Simulation summary

With r²SCAN, we obtain for orthorhombic Cu1 Ge4 Zr2 in Cmcm a per-atom electron population of the occupied Zr(4d) states of 3.2, an occupied Zr 4d band center relative to the Fermi level of -2.45 eV, a per-atom electron population of the occupied Cu(3d) states of 9.7, an occupied Cu 3d band center relative to the Fermi level of -3.34 eV, a per-atom electron population of the occupied Ge(4s) states of 1.4 and an occupied Ge 4s band center relative to the Fermi level of -8.80 eV.
With r2SCAN+rVV10, we obtain for tetragonal Ba2 S6 U1 in P4_2/nmc an electron effective mass m* of 5.80 m_0.
With r2SCAN+rVV10 shifted to the HSE06 gap, we obtain for monoclinic Cl4 Na2 O2 U1 in C2/m a static refractive index n(0) of 1.60, a high-frequency dielectric constant of 2.55, a refractive index at 589 nm of 1.63, a long-wavelength birefringence of 0.041, a 589 nm birefringence of 0.063 and an Abbe coefficient of 26.
With r²SCAN, we obtain for tetragonal Ge1 Pt2 Si1 Y1 in P4/nmm a resistivity × MFP, worst axis of 28.2 ×10⁻¹⁶ Ω m².
Calculations on CsCaScBr6 in P312 with r2SCAN+rVV10 yield a V_zz at the Br nucleus of 10.8 ×10²¹ V/m², an electric field gradient asymmetry η at the bromine nucleus of 0.72, a Br NQCC (absolute value) of 80.3 MHz and a highest Br NQR frequency of 43.5 MHz.
With r2SCAN+rVV10, we obtain for orthorhombic Ba1 Co1 Pu1 Se3 in Cmcm a net magnetization of 0.5 Bohr magnetons per atom.
With HSE06, we obtain for orthorhombic As1 Cs5 F2 O4 in Amm2 a computed energy band gap of 5.0 eV.
Calculations on tetragonal Ge3 La2 Ni1 Rh4 in P-4m2 with r²SCAN yield a modulus of elasticity in shear of 43.5 GPa, a Young's modulus (Y) of 118 GPa, a transverse contraction ratio of 0.36, a density of 8.82 g cm⁻³, a modulus of hydrostatic compression of 142 GPa and a universal anisotropy index (5G_V/G_R + K_V/K_R − 6) of 0.10.
Calculations on monoclinic Al6 Ni1 Ti1 in C2 with MACE-MPA-0 (machine-learned potential) yield an average volume per atom of 15 Å³ per atom.
Calculations on tetragonal Bi2 Cu2 La1 O4 S2 in I4/mmm with r2SCAN+rVV10 yield an absorption cross section per unit volume of a small sphere in water from 400 to 700 nm of 4.8 μm²/μm³ and an absorption cross section per unit volume of a small sphere in water from 700 to 1350 nm of 0.93 μm²/μm³.
Calculations on monoclinic strontium manganite (SrMnO3) in C2/c with HSE06 yield a max abs(m) in Mn atomic spheres of 2.56 Bohr magnetons. Experimentally, SrMnO3 (Pm-3m) has an ordered moment of 2.6 μB (for Mn, 77 K, neutron diffraction).
Calculations on trigonal Al1 Mn8 Zr3 in P3m1 with r²SCAN yield an average volume per atom of 16 Å³ per atom.
With HSE06+SOC, we obtain for holes in Ca4Ta6O19 in I23 a Seebeck coefficient at 900 K and a carrier concentration of 1e+18 cm⁻³ of 836 μV/K, a Seebeck coefficient at 900 K and a carrier concentration of 1e+19 cm⁻³ of 638 μV/K, a Seebeck coefficient at 900 K and a carrier concentration of 1e+20 cm⁻³ of 440 μV/K and a Seebeck coefficient at 900 K and a carrier concentration of 1e+21 cm⁻³ of 242 μV/K.
With r²SCAN, we obtain for the (111) surface of Tm2O3 in Ia-3 (ending in 3 O over 3 O and 3 O) (remark: 4f levels left out) a filled surface-state position with respect to the VB maximum of 0.57 eV, an empty surface state depth below E_C of 0.45 eV and an average surface stress (f_xx + f_yy)/2 (positive in tension) of 0.9 N/m.
Calculations on trigonal Mg2 P2 Sr1 in P-3m1 with B3LYP yield an average volume per atom of 24 Å³ per atom.
Calculations on BaRuGe in P4/nmm with r2SCAN+rVV10 yield a bare conduction-electron plasma energy E_p of 1.34 eV, a minimum unscreened ħω_p over polarizations of 1.10 eV, a lowest plasmon frequency of 11.41 eV, a solar absorptance α_s (opaque) of 53 %, a daylight transmittance of a 10 nm film of 34 % and an energy width ΔE of the hyperbolic window of 0.00 eV.
Calculations on DyNbO4 in C2/c with r²SCAN yield a B/G ratio of 2.41, a longitudinal sound velocity of 5.79 km s⁻¹, a shear wave velocity of 2.99 km s⁻¹, an average elastic wave velocity v_m of 3.35 km s⁻¹, a Debye characteristic temperature of 433 K and a minimum lattice thermal conductivity of 1.2 W/(m K).
Calculations on Cd2In2O5 in R3m with MACE-MPA-0 (machine-learned potential) yield an arithmetic mean of the Voigt and Reuss shear moduli of 26.11 GPa, a Hill-averaged Young's modulus of 72.90 GPa, an elastic stiffness constant C11 of 157.9 GPa, an elastic stiffness constant C12 of 118.4 GPa, an elastic stiffness constant C13 of 79.60 GPa and an elastic stiffness constant C33 of 179.4 GPa.
With r2SCAN+rVV10, we obtain for calomel (dimercury dichloride) a V_zz at the Cl nucleus of 11.8 ×10²¹ V/m², an electric field gradient asymmetry η at the chlorine nucleus of 0.00, a Cl NQCC (absolute value) of 23.3 MHz and a highest Cl NQR frequency of 11.7 MHz.
Calculations on MnAl in Pm-3m (spins parallel) with LDA yield a mean density of states in a window of roughly ±0.4 eV centred on E_F of 0.996 states/eV per atom, a spin polarization P close to the Fermi level of -74.26 % and a maximum atom-resolved spin moment of 1.647 Bohr magnetons. In the lab, MnAl (τ, P4/mmm) shows an ordered moment of 1.94 μB (for Mn).
Calculations on triclinic C8H30N4O24Sc2 in P-1 with r2SCAN+rVV10 shifted to the HSE06 gap yield a RI at 589 nm (43° from the c axis) of 1.48, a refractive index n at 21° from [010] (λ = 589 nm) of 1.62 and a n(589 nm) at 36° from the a axis of 1.65.
Calculations on tetragonal Fe1 Mg1 O4 Rh1 in P4_122 (T = 300 K) with r2SCAN+U yield a κ_L along a of 33 W/(m K), a lattice thermal conductivity along the b axis of 33 W/(m K) and a κ_ph ∥ c of 35 W/(m K).
Calculations on trigonal Br6 K1 Pu2 in P-31m with r2SCAN+rVV10 yield a net magnetization of 1.2 Bohr magnetons per atom.
With r²SCAN, we obtain for tetragonal Al3 Cr1 in I4/mmm a second-order elastic constant C11 of 186 GPa, a second-order elastic constant C12 of 68.3 GPa, a second-order elastic constant C13 of 43.1 GPa, a second-order elastic constant C33 of 234 GPa, a second-order elastic constant C44 of 97.9 GPa and a second-order elastic constant C66 of 115 GPa.